Computed values

Task: estimate the DFT-r2SCAN result for Na2LiGaAs2 [Cmce].
Answer: nearest-neighbour bond length d(Ga–As) 2.52 angstrom, nearest-neighbour bond length d(Li–As) 2.62 angstrom and nearest-neighbour bond length d(Na–As) 3.01 angstrom

Task: estimate the DFT-r2SCAN result for MgZrIn [Amm2].
Answer: product of resistivity and electron mean free path along the least favourable axis 35.3 ×10⁻¹⁶ Ω m²

Q: What does DFT-HSE06 give for La3YTe6 [P2_1/c]?
A: The theoretical E_g is 1.69 eV.

Task: estimate the DFT-r2SCAN result for V4Co5As5 [I-4] (at T = 300 K).
Answer: 50% thermal conductivity accumulation frequency at 100 nm grain size 100 1/cm and 90% thermal conductivity accumulation frequency at 100 nm grain size 216 1/cm

Q: What does r²SCAN+rVV10 give for Ag2CrV2Te6 [C2/m]?
A: The nearest-neighbour bond length d(V–Te) is 2.71 angstrom, the nearest-neighbour bond length d(Ag–Te) is 2.72 angstrom and the nearest-neighbour bond length d(Cr–Te) is 2.74 angstrom.

Q: What does r²SCAN with HSE06 band edges give for Mn on Zn's site in BaZnO2 [P3121]?
A: The charge-state transition level (2+/3+) referenced to the VBM is 0.95 eV, the charge-state transition level (2+/3+) under the CBM is 2.99 eV, the charge-state transition level (1+/2+) referenced to the VBM is 1.34 eV, the charge-state transition level (1+/2+) under the CBM is 2.60 eV, the charge-state transition level (0/1+) referenced to the VBM is 2.18 eV and the charge-state transition level (0/1+) under the CBM is 1.76 eV.

Task: estimate the DFT-r2SCAN result for Hf5TaRu6 [Immm].
Answer: formation enthalpy -0.78 eV/atom

Task: estimate the r²SCAN+rVV10 result for InSbTe3 [R3m] (at T = 300 K).
Answer: 3rd-order/2nd-order force ratio in percent for thermal displacements with classical statistics 22, percent 4-phonon contribution to τ⁻¹ of heat-carrying phonons 12 and percent of lattice heat conduction due to interband phonon tunneling 19

Q: What does DFT-r2SCAN give for K2NaBP2 [C2/m]?
A: The volume per atom is 27.1 Å³/atom.
Experimentally, it has a volume of 27.16 Å³/atom (diffraction).

Task: estimate the r²SCAN+D4 result for Fe2Mo3O8 [P63mc].
Answer: volume per atom 10.9 Å³/atom
Experimentally, it has a volume of 11.16 Å³/atom (diffraction).

Task: estimate the DFT-r2SCAN result for In3AlO6 [R3].
Answer: theoretical density 6.73 g/cm3, E_hull (compound itself excluded from the hull) 61 meV atom⁻¹ and E_coh 4.94 eV/atom

Task: estimate the DFT-r2SCAN result for CaIrZnSn [C2/m].
Answer: Sn 5p orbital occupancy per atom 3.0 and barycentre of the filled part of the Sn 5p band referenced to the Fermi energy -3.24 eV

Task: estimate the DFT-r2SCAN result for the (211) surface of CoTa2O7 [I-4m2].
Answer: surface energy σ 0.93 J/m2

Q: What does r²SCAN+rVV10 give for 1L PdSe2 on a TaS2 electrode?
A: The unrelaxed work of separation W_sep is 0.316 J/m2, the interface distance d is 3.015 angstrom, the work function Φ of the contact is 6.125 eV and the vacuum level shift on adding the 2D layer is -0.583 eV.

Task: estimate the DFT-HSE06 result for As at the S position in Ag2HgSiS2Se2 [Fmm2] (substitution level 1/8).
Answer: theoretical widest gap in the density of states around E_F 0.638 eV and theoretical gap between the highest occupied and lowest unoccupied levels 0.000 eV

Q: What does DFT-r2SCAN give for Ag3Au3In2 [C2]?
A: The volume per atom is 18.4 Å³/atom.